First-principles data

LaMoO4 [#141], in the GdMoO4 lattice; HSE; magnetic moment per atom 0.17 μB/atom
Mn3Fe4 [I4/mmm], (001) surface, 9.8 Å film; r²SCAN; magnetic moment per atom 2.63 μB/atom
HfN4Zr2 [#63]; HSE; magnetic moment per atom 0.00 μB/atom
Cl6KMnNa [#149]; r²SCAN; magnetic moment per atom 0.33 μB/atom
CoNi [#62]; HSE (remark: doubtful: the cell isn't fully relaxed); magnetic moment per atom 1.39 μB/atom [measured: CoNi (alloy, Fm-3m): saturation moment per atom 1.235 μB (magnetic induction)]
SrCuNi2F8 [Cmmm]; r2SCAN+U; magnetic moment per atom 0.00 μB/atom
BaBeSiO4 [Cm]; r²SCAN; magnetic moment per atom 0.00 μB/atom
AlAuMg2 [#63]; r²SCAN; magnetic moment per atom 0.00 μB/atom